CaNiAuSi2 (space group I-4m2); DFT-r2SCAN; calculated band gap E_g: 0.0 eV
reidite-type HfSiO4; DFT-r2SCAN; clamped-ion dielectric permittivity ε(∞): 4.02; ionic permittivity: 9.96; index of refraction: 2.01; birefringence: 0.013; reflectance in the transparent region below the gap: 0.112; clamped-ion polarisability: 6.98 Å³ per formula unit; vs lab value: HfSiO4 (phase not stated): electronic permittivity 3.8
LaHSe (space group P63/mmc); DFT-r2SCAN; main component V_zz of the EFG tensor at La: 8.09 ×10²¹ V/m²; asymmetry parameter η of the La EFG tensor: 0.00; La quadrupolar coupling magnitude: 40.3 MHz; highest La NQR frequency: 8.64 MHz; main component V_zz of the EFG tensor at H: -0.37 ×10²¹ V/m²; asymmetry parameter η of the H EFG tensor: 0.00
Ag2PdRuF8 (space group P-1); DFT-r2SCAN; Ag rms displacement from equilibrium along a, ⟨u_a²⟩^(1/2), at 298 K: 0.168 Å; r.m.s. amplitude of vibration of silver parallel to the b axis at 298 K: 0.149 Å; √⟨u_c²⟩ of Ag at 298 K: 0.152 Å; Pd rms displacement from equilibrium along a, ⟨u_a²⟩^(1/2), at 298 K: 0.149 Å; r.m.s. amplitude of vibration of palladium parallel to the b axis at 298 K: 0.145 Å; √⟨u_c²⟩ of Pd at 298 K: 0.103 Å
TiTaCr (space group C2); DFT-r2SCAN; formation enthalpy: 0.0 eV per atom
2H-CuInO2 (space group P63/mmc), In vacancy, in the growth that favours it most; r2SCAN with HSE06 band edges (remark: further charges may be stable); energy of formation for net charge -2 with the electron chemical potential at the VBM: 6.14 eV; energy of formation for net charge -3 with the electron chemical potential at the VBM: 7.65 eV
Zr4Ta4CuAu3 (space group I4mm); MACE-MPA-0 (machine-learned potential); bulk modulus B_0: 144 GPa
clinopyroxene CaCoGe2O6; r2SCAN+U; largest spin magnetic moment in an atom-centered sphere: 2.62 μB; vs lab value: ordered moment 3.28 μB (for Co, 1.4 K, neutron powder diffraction)
Zr18.18Al18.18O63.64 glass (at.%), zirconium-on-aluminum antisite; DFT-HSE06 (remark: this method missed its lab check; a learned potential made the glass); standard deviation over sites of the vertical charge transition level above the VBM, charge 0 to +1: 0.21 eV
CsGeVI6 (space group C2); r2SCAN + SOC; orbital magnetic moment of vanadium with spins along [1 0 0.05]: -0.068 μB
Ca2FeIrO6 (space group P21/c); r2SCAN+U; magnitude of the Fe spin magnetic moment with spin-orbit coupling: 3.91 μB; magnitude of the Ir spin magnetic moment with spin-orbit coupling: 0.67 μB
Sr3IrC4 (space group C2/m); DFT-r2SCAN; volume-normalised absorption cross-section of a small spherical particle in water over 400–700 nm: 13 μm²/μm³; volume-normalised absorption cross-section of a small spherical particle in water over 700–1350 nm: 6.3 μm²/μm³